Calculated properties

## Y₂AlN₃ (P3̄m1)
GW (G0W0 from PBE) results
computed lowest direct band-gap energy E_dir: 2.140 eV

## WSSe, sheet, +0.75% biaxial strain in its plane
HSE06 results
computed lowest direct band-gap energy E_dir: 2.217 eV

## hafnium oxide (I4₁/amd), on the lattice of TiO2
HSE06 results
computed lowest direct band-gap energy E_dir: 6.386 eV
measured: unstrained HfO2 (monoclinic, P21/c): smallest direct gap 5.61 eV (powder, 300 K, diffuse reflectance)

## half-Heusler ZrCoSb
GW (G0W0 from PBE) results
computed lowest direct band-gap energy E_dir: 2.006 eV

## CdCl2-type cadmium bromide, +1.2% biaxial strain in the (0001) plane
PBEsol+D3(BJ) results
computed lowest direct band-gap energy E_dir: 2.636 eV
measured: unstrained CdBr2 (R-3m): band gap 4.47 eV

## B₂NP (P4̄m2)
GLLB-SC results
computed lowest direct band-gap energy E_dir: 0.796 eV

## zinc-blende cadmium selenide, +1.6% biaxial strain in the (111) plane
rSCAN results
computed lowest direct band-gap energy E_dir: 0.902 eV
measured: unstrained CdSe (zincblende, F-43m): band gap 1.7 eV (300 K)

## Mg₆SeTe₅ (Cmmm), +1.6% biaxial strain in the (001) plane
HSE06@PBE results
computed lowest direct band-gap energy E_dir: 1.117 eV

## GaBAs₂ (P4̄m2), -1% biaxial strain in the (001) plane
PBEsol0 results
computed lowest direct band-gap energy E_dir: 1.935 eV

## wurtzite aluminum nitride
PBE results
computed lowest direct band-gap energy E_dir: 4.319 eV
measured: band gap 6.2 eV (2H, 300 K)

## NbVO₅ (Cm), +6.75% shear strain between [010] and [100]
PBE+U results
computed lowest direct band-gap energy E_dir: 2.114 eV

## rock-salt strontium oxide
PBE results
computed lowest direct band-gap energy E_dir: 3.433 eV
measured: smallest direct gap 5.79 eV (NaCl structure, 2 K, at X)

## wurtzite cadmium sulfide
PBE0 results
computed lowest direct band-gap energy E_dir: 2.935 eV
measured: band gap 2.5 eV (298 K)

## Mg3CdF8 (Pm-3m)
PBE results
computed lowest direct band-gap energy E_dir: 4.777 eV

## SnGeO4 (Cmmm)
HSE06@PBE results
computed lowest direct band-gap energy E_dir: 2.762 eV

## rock-salt MgSe (Fm-3m)
HSE06@PBE results
computed lowest direct band-gap energy E_dir: 3.611 eV
measured: MgSe (zinc blende, F-43m): band gap 4.05 eV (300 K)

## cubic perovskite cesium cadmium bromide
HSE06@PBE results
computed lowest direct band-gap energy E_dir: 2.209 eV
measured: CsCdBr3 (P63/mmc): optical gap 4.1 eV (experimental value quoted from earlier work)

## ordered Hf₀.₅Zr₀.₅Br₂Cl₂ (P2), +1.5% uniaxial strain along [100]
HSE06@PBE results
computed lowest direct band-gap energy E_dir: 4.346 eV

## wurtzite germanium carbide (P6₃mc), +1% biaxial strain in the (0001) plane
GFN1-xTB (tight binding) results
computed lowest direct band-gap energy E_dir: 2.850 eV

## 6H-SiC (P63mc), +3% uniaxial strain along [0001]
PBE results
computed lowest direct band-gap energy E_dir: 3.136 eV
measured: unstrained SiC (cubic, F-43m): smallest direct gap 6.0 eV (300 K)

## lead sulfide (Fm3̄m), on the lattice of PbSe
GW (G0W0 from PBE) results
computed lowest direct band-gap energy E_dir: 0.968 eV
measured: unstrained PbS (rocksalt, Fm-3m): smallest direct gap 0.41 eV (300 K)

## CdMg₅S₃Te₃ (P3m1)
LDA results
computed lowest direct band-gap energy E_dir: 0.717 eV

## In₆WO₁₂ (R3̄), +4.5% biaxial strain in the (0001) plane
HSE06 results
computed lowest direct band-gap energy E_dir: 3.484 eV

## LiAuO (Fddd), -2.25% uniaxial strain along [100]
PBEsol results
computed lowest direct band-gap energy E_dir: 0.730 eV